Simulation summary

| formula | symmetry | case | experimental value | method | atomic volume [Å³ per atom] |
|---|---|---|---|---|---|
| Na$_{2}$LiPSe$_{4}$ | #82 | - | - | r²SCAN | 24.7 |
| C$_{16}$H$_{8}$N$_{4}$Se | #4 | - | - | r2SCAN+D4 | 10.5 |
| WPd$_{4}$ | #139 | - | - | DFT-LDA | 14.4 |
| CaLaAgF$_{6}$ | #143 | - | - | r²SCAN | 13.7 |
| Ti$_{2}$P$_{2}$O$_{9}$ | #14 | +0.8% axial strain in the [010] direction | unstrained Ti2P2O9 (P-1): volume = 14.88 Å³/atom (diffraction) | GGA-PBEsol | 15.6 |
| La$_{5}$Zr$_{2}$S$_{12}$ | #12 | - | - | r2SCAN+rVV10 | 26.4 |
| Cd$_{2}$GeI$_{6}$ | #166 | - | - | r2SCAN+rVV10 | 35.8 |
| MgHf2Ni4Al | P-31m | - | - | GGA-PBEsol | 14.4 |